DFT results

compound & symmetry & method & predicted Stokes shift ΔS of the Ce³⁺ activator [eV] & estimated PL linewidth of each Ce(III) doublet component at T = 300 K [meV] \\
\hline
lithium barium aluminum nitride LiBaAl$_3$N$_4$ & Cm & an estimate of Ce³⁺'s light (PBEsol ΔSCF and a learned potential's force constants) & 0.11 & 145 \\